Task: estimate the PBEsol result for NaCl-type barium selenide (ε_[111] = -2%, uniaxial).
Answer: lowest zone-center optical phonon frequency (negative if imaginary) 107.6 cm^-1, κl,avg (300 K) 8.537 W/m·K, 300 K lattice thermal conductivity (LTC) transverse to the c axis 8.514 W/m·K, c-axis lattice thermal conductivity at 300 K 8.585 W/m·K and directionally averaged lattice thermal conductivity at 300 K without isotope scattering 8.757 W/m·K

Task: estimate the PBEsol result for ferroselite (iron diselenide).
Answer: lowest zone-center optical phonon frequency (negative if imaginary) 149.4 cm^-1, κl,avg (300 K) 29.92 W/m·K and directionally averaged lattice thermal conductivity at 300 K without isotope scattering 35.52 W/m·K
When it is measured, the thermal conductivity is 7.96 W/(m K) (polycrystal, 99.7% dense, 300 K, less the electrons' part, laser flash).

Task: estimate the SevenNet-l3i5 (machine-learned potential) result for rhombohedral H2TaNbO6 [R-3].
Answer: lowest zone-center optical phonon frequency (negative if imaginary) -1477 cm^-1

Task: estimate the PBEsol result for D022-TiGa3.
Answer: lowest zone-center optical phonon frequency (negative if imaginary) 111.6 cm^-1, ρab (phonon-limited, 300 K) 11.35 uOhm cm, ρc (phonon-limited, 300 K) 12.60 uOhm cm, EPC constant λ 0.211 and 300 K electron mean free path 12.83 nm

Task: estimate the SevenNet-0 (machine-learned potential) result for orthorhombic HfZrSiGeO8 [Imm2].
Answer: lowest zone-center optical phonon frequency (negative if imaginary) 46.61 cm^-1

Q: What does PBEsol give for tetragonal Ru2GeSi [P4/mmm]?
A: The lowest zone-center optical phonon frequency (negative if imaginary) is 117.6 cm^-1, the ρab (phonon-limited, 300 K) is 4.539 uOhm cm, the ρc (phonon-limited, 300 K) is 5.849 uOhm cm, the EPC constant λ is 0.162 and the 300 K electron mean free path is 34.23 nm.

Task: estimate the PBEsol result for tetragonal TaTiMo [I4mm].
Answer: lowest zone-center optical phonon frequency (negative if imaginary) 138.2 cm^-1

Task: estimate the r2SCAN result for WC-type molybdenum phosphide (ε_[11-20] = -1.5%, uniaxial).
Answer: lowest zone-center optical phonon frequency (negative if imaginary) 404.4 cm^-1, EPC constant λ 0.280 and 300 K electron mean free path 10.85 nm